Computed values

- tetragonal AgCuSb [No. 139], (001) slab, 12.6 Å thick film: r2SCAN mean distance to the nearest neighbour 2.701 Å, distance between the film's outermost nuclei 9.985 Å, shortest distance between two atoms 2.650 Å
- BiRhSe [P213], Cl on Se's site: DD-RSH-CAM (remark: further charges may be stable) transition level above valence band (+1/0) 0.50 eV, transition level below conduction band (+1/0) 0.02 eV
- L12 HfPt3 [No. 221], biaxially strained by -1.5% in the (001) plane: r2SCAN lowest optical phonon at the zone centre (negative if imaginary) 109.6 cm⁻¹
- double perovskite CoNbO6Sr2 [No. 225]: r2SCAN (remark: doubtful) hole mass (harmonic mean over directions) 3.089 m_e
- hexagonal BeNaSb [No. 194], at T = 600 K: r2SCAN median speed (heat carriers along the worst direction) 1.7 km/s, median lifetime (heat carriers along the worst direction) 4.9 ps
- SiC, Sn migration by the interstitial mechanism, 3C, charge +4: CCSD(T) embedded in RPA+ (remark: this method missed its lab check) migration barrier (in all three dimensions) 4.94 eV
- Sc3Zn2In3 [P-62m]: r2SCAN permittivity at 633 nm (ε1) -1.3, permittivity at 633 nm (ε2) 20
- triclinic CaMgO7P2 [No. 2], chlorine incorporated on the oxygen sublattice, atomic position 2i: 0.37, 0.1, 0.66: r2SCAN with HSE06 band edges transition level above valence band (+1/-1) 4.49 eV, transition level below conduction band (+1/-1) 2.72 eV
- tetragonal Cr2CuS4 [No. 141], biaxially strained by -1% in the (001) plane: PBEsol lattice constant a 6.848 Å, lattice constant c 9.585 Å, density 4.371 g/cm³, mean distance to the nearest neighbour 2.250 Å, shortest distance from S to its first shell of neighbours 2.214 Å, longest distance from S to its first shell of neighbours 2.351 Å
- orthorhombic Ni6Pb5Sc3 [No. 71]: r2SCAN bulk modulus 103 GPa
- rhombohedral Ag7F12Ni [No. 148]: r2SCAN+U mean phonon frequency (Ag) 108 cm-1, mean phonon frequency (Ni) 230 cm-1, mean phonon frequency (F) 223 cm-1
- Al3BaZn, slab cut parallel to the (100) plane, thickness ≈ 13 Å, Mg substituted for the outermost Zn: PBEsol mean distance to the nearest neighbour 2.805 Å, height between the outermost atoms 11.60 Å, distance from a replaced site to the nearest atom of the rest of the film 2.766 Å
- tetragonal AgCuIn2Te4 [No. 82]: r2SCAN+rVV10 vibrational free energy (50 K) 19 meV/atom, vibrational free energy (100 K) 11 meV/atom, vibrational free energy (200 K) -19 meV/atom, vibrational free energy (298 K) -61 meV/atom, vibrational free energy (600 K) -232 meV/atom, vibrational free energy (1000 K) -519 meV/atom
- monoclinic AsBa4ClI2 [No. 10]: r2SCAN+rVV10 width of hyperbolic range 0.00 eV, mean interband ε2 from 800 to 2500 nm 4.1
- monoclinic Cl12Mn5Ni [No. 12]: r2SCAN+U+rVV10 hole density of states mass 3.7 m_e, effective density of valence states at 300 K 1.8e+20 per cm³, distance to the next valence band of its spin 0.00 eV, distance to the valence top of the other spin 0.28 eV
- triclinic C2H8N4O4S2 [No. 2]: r2SCAN+rVV10 volume 9 Å³ per atom [measured: volume 10.07 Å³/atom (295 K, diffraction)]